Calculated properties

## ordered Sb2Se2.5S0.5 (R-3m, #166)
r2SCAN+rVV10 results
net magnetic moment: 0.0 μB per atom

## Hg3Bi4Sb2 (C2/c, #15)
r2SCAN results
net magnetic moment: 0.0 μB per atom

## Sc12FeAl3 (Cmmm, #65)
r2SCAN results
net magnetic moment: 0.1 μB per atom

## Ca2ZnFeO6 (R-3)
r2SCAN+U results
net magnetic moment: 0.2 μB per atom

## VOI2 (Immm, #71)
r2SCAN+U+rVV10 results
net magnetic moment: 0.0 μB per atom

## Ca4CuHf3O12 (P-1, #2)
r2SCAN results
remark: the magnetic order is undecided
net magnetic moment: 0.1 μB per atom

## C9H4CoN2O4 (P21/c, #14)
r2SCAN+rVV10 results
net magnetic moment: 0.0 μB per atom

## Fe3GaC (R-3m, #166)
r2SCAN results
net magnetic moment: 0.0 μB per atom

## Ti9Mn3CN2 (P-3m1, #164)
PBEsol results
net magnetic moment: 0.5 μB per atom

## Nb2V4Co3N3 (C2/c, #15)
r2SCAN results
net magnetic moment: 0.4 μB per atom

## TiMn3Ga2C2 (P3m1)
r2SCAN results
net magnetic moment: 0.4 μB per atom

## CaLa15ThIr15O48 (P1, #1)
r2SCANh results
net magnetic moment: 0.0 μB per atom

## ZnBeAlPN4 (I-4, #82)
r2SCAN results
net magnetic moment: 0.0 μB per atom

## MgZr2TiN4 (P42/mmc, #131)
r2SCAN results
net magnetic moment: 0.0 μB per atom

## LiCdZnInS4 (P2/m, #10)
HSE06+D3 results
net magnetic moment: 0.0 μB per atom

## calcite-type ScBO3 (R-3c)
r2SCAN0 results
net magnetic moment: 0.0 μB per atom

## Rb2MnS3 (Cmce, #64)
r2SCAN+rVV10 results
net magnetic moment: 0.5 μB per atom

## SrZn(CN2)2 (I41/acd, #142)
r2SCANh results
net magnetic moment: 0.0 μB per atom

## MgTeO3 (Pnma)
r2SCAN+U results
net magnetic moment: 0.0 μB per atom

## LaMg3Ni8 (R3m, #160)
r2SCAN results
net magnetic moment: 0.1 μB per atom

## face-centered cubic nickel
r2SCAN results
net magnetic moment: 0.7 μB per atom
measured: saturation moment per atom = 0.6 μB (fcc)

## WPtAg (P2/m, #10)
r2SCAN results
net magnetic moment: 0.0 μB per atom

## Fr2MnCl6 (Fm-3m, #225)
HSE06 results
net magnetic moment: 0.3 μB per atom

## YAg2CuF8 (P-1, #2)
r2SCAN results
net magnetic moment: 0.0 μB per atom

## M'-gadolinium tantalate, +2% biaxial strain parallel to (001)
r2SCAN results
net magnetic moment: 1.2 μB per atom
measured: unstrained GdTaO4 (C2/c): saturation moment per atom = 1.147 μB (powder, saturating magnetisation at 2 K and 9 T)

## Sn2Sb2O5 (P21/c)
r2SCAN+rVV10 results
net magnetic moment: 0.0 μB per atom

## Sb4B2O9 (Pmmn)
HSE06 results
net magnetic moment: 0.0 μB per atom

## Y2CuHfO6 (Pbcn, #60)
r2SCAN results
net magnetic moment: 0.0 μB per atom

## BaSr6Ca6 (P6/mmm, #191)
r2SCAN results
net magnetic moment: 0.0 μB per atom

## full-Heusler Ni2TiIn
r2SCAN+D3 results
net magnetic moment: 0.0 μB per atom

## MgFe2O4 (magnesium ferrite) (Imma, #74)
HSE06+D3 results
remark: D3 may have made this false
net magnetic moment: 0.0 μB per atom
measured: MgFe2O4 (spinel, Fd-3m): saturation moment per atom = 0.157 μB

## NaFeO6I (P312, #149), (11-20) surface, slab thickness = 7.5 Å
r2SCAN+rVV10 results
net magnetic moment: 0.4 μB per atom